Calculated properties

We ran DD-r2SCANH with spin-orbit coupling on Ba3Bi2TeO9 [C2] and found that its theoretical VBM–CBM gap is 2.4 eV.
When ordered Ga<sub>0.5</sub>Al<sub>0.5</sub>P<sub>0.5</sub>Sb<sub>0.5</sub> [P3m1] is calculated with GGA-PBEsol, the theoretical minimum direct energy gap is 0.224 eV.
When half-Heusler LuNiSb [F-43m] is calculated with PET-OMat-S (machine-learned potential), the min. optical phonon freq. at Γ (imag. as negative) is 155.3 cm-1, the lattice thermal conductivity (κ<sub>xx</sub> + κ<sub>yy</sub> + κ<sub>zz</sub>)/3 at room temperature is 10.71 W/m·K and the average lattice thermal conductivity of the isotopically pure crystal at room temperature is 10.90 W/m·K. In the lab, LuNiSb (F-43m) shows a thermal conductivity of 5.9 W/(m K) (polycrystal, 300 K, less the electrons' part, laser flash).
We ran GFN1-xTB (tight binding) on cubic BAs [F-43m] (-0.8% biaxial strain in the (111) plane) and found that its theoretical VBM–CBM gap is 1.2 eV. As measured, unstrained BAs (cubic, F-43m) has a band gap of 1.81 eV.
When Hf<sub>2</sub>Al [I4/mcm] is calculated with GGA-PBE, the volume is 20 Å³/atom.
We ran GGA-PBEsol on 3C-SiC [F-43m] (+4.5% biaxial strain in the (110) plane) and found that its ρ<sub>calc</sub> is 2.982 g/cm^3, its average nearest-neighbour interatomic distance is 1.911 Å, its minimum first-shell coordination distance d<sub>min</sub> of C is 1.911 Å, its largest C–ligand distance in the first coordination shell is 1.962 Å and its ε<sub>⊥</sub> (normal to the (110) plane) is -1.059 %. As measured, unstrained SiC (3C, F-43m) has a density of 3.21 g/cm³.
When V<sub>3</sub>SeCl<sub>7</sub> [P3m1] is calculated with a test of r2SCAN+U+rVV10's magnetic order (no splitting calculated), the mean AM spin splitting at the HSE06 level is 0.000 eV.
We ran r2SCAN+U on Fe<sub>2</sub>O<sub>3</sub> [P-3m1] and found that its ρ<sub>calc</sub> is 4.79 g/cm^3 and its E<sub>compound</sub> − E<sub>competing</sub> phases is 83 meV atom⁻¹. Experimentally, Fe2O3 (hematite, R-3c) has a density of 5.27 g/cm³ (X-ray).